Computed values

Formula & Space group & System & Method & Remark & Result & observed \\
\hline
cesium lead beryllium chloride (CsPbBeCl5) & C2/c, no. 15 & - & r2SCAN+rVV10 & - & ΔHf -1.7 eV atom⁻¹ & - \\
lanthanum ruthenium iridium boride (LaRuIrB2) & I-4m2, no. 119 & - & HSE12s & - & elastic modulus C33 194.3 GPa; elastic modulus C44 39.04 GPa; Poisson's ratio from the Hill-averaged bulk and shear moduli 0.247; longitudinal wave speed cL in a polycrystal 5.053 km s⁻¹; polycrystalline shear wave velocity 2.928 km s⁻¹; Debye temperature (elastic) 386.6 K & - \\
titanium(I) fluoride (TiF) & R-3m, no. 166 & - & r2SCAN+rVV10 & - & volume 13 Å^3/atom & - \\
strontium vanadium cobalt arsenide (SrVCoAs2) & I-4m2, no. 119 & - & DFT-r2SCAN & - & real part ε1 of the complex permittivity for 633 nm light 7.9; imaginary permittivity ε″ at 633 nm 10 & - \\
YbCrF5 & C2/c & - & r2SCAN+U & - & principal EFG component Vzz at the Cr site -2.83 ×10²¹ V/m²; EFG asymmetry parameter η at the Cr site 0.41; Cr quadrupolar coupling constant CQ (absolute value) 10.3 MHz; maximum chromium nuclear quadrupole resonance (NQR) frequency 5.27 MHz & - \\
Sr7Zr(BO3)6 & R-3, no. 148 & - & DFT-r2SCAN & - & me* in the ab plane 2.1 m_0; me* along c 3.0 m_0 & - \\
Cs3NpO4(OH)2·3H2O & C2/c & - & DFT-r2SCAN & without LO-TO splitting & maximum zone-center phonon frequency (no LO-TO splitting) 3714 cm^-1 & - \\
ytterbium nickel arsenide (Yb2Ni12As7) & P-6, no. 174 & - & DFT-r2SCAN & - & bulk elastic modulus 152 GPa & bulk modulus 111.3 GPa (powder, synchrotron XRD in a diamond anvil cell) \\
NaGe6As6 & C2/m & (20-1) surface, ending in As over Ge & DFT-r2SCAN & - & directionally averaged tensile surface stress 0.5 N/m & - \\
SrIr2Ga2B & P4/mmm & - & DFT-r2SCAN & - & Fermi-level DOS projected onto Sr 4d orbitals (per eV per Sr atom) 0.42; Fermi-level DOS projected onto Ir 5d orbitals (per eV per Ir atom) 0.73; Fermi-level DOS projected onto Ga 4s orbitals (per eV per Ga atom) 0.035; Fermi-level DOS projected onto Ga 4p orbitals (per eV per Ga atom) 0.29; Fermi-level DOS projected onto B 2p orbitals (per eV per B atom) 0.13 & - \\
Y2ZnNi3 & R-3m & - & HISS & - & lowest optical phonon frequency at Γ (imaginary shown as negative) 38.72 cm^-1 & - \\
calcium magnesium antimonide (CaMg14Sb) & Amm2, no. 38 & - & DFT-r2SCAN & - & plasma frequency 4.13 eV; Fermi velocity vF (rms) 6.24 ×10⁵ m/s; interconnect figure of merit ρλ 19.6 ×10⁻¹⁶ Ω m²; minimum unscreened plasma frequency 3.78 eV; maximum plasma energy ħω_p 4.31 eV; ρλ product along the best axis 18.1 ×10⁻¹⁶ Ω m² & - \\
Au2SiSe2S & Cmc21, no. 36 & - & DFT-PBEsol & - & directionally averaged hole effective mass (harmonic mean) 0.940 m_0 & - \\
Zn2GeTe4 & I-42m, no. 121 & - & PBE0 & - & calculated band-gap energy 2.0 eV & - \\
titanium tin selenide (TiSnSe2) & P63/mmc, no. 194 & - & DFT-HSE06 & - & calculated band-gap energy 0.0 eV & - \\
Fm-3m Pd(100)/Fd-3m Si(100) interface & - & - & r2SCAN+rVV10 with HSE06 band edges & this method failed a lab check: a barrier's change between two metals on one substrate & Schottky barrier Φn 0.686 eV; Schottky barrier Φp 0.430 eV & Pd on Si: Schottky barrier for electrons 0.77 eV (n-type), Schottky barrier for holes 0.488 eV (p-type, I-V) \\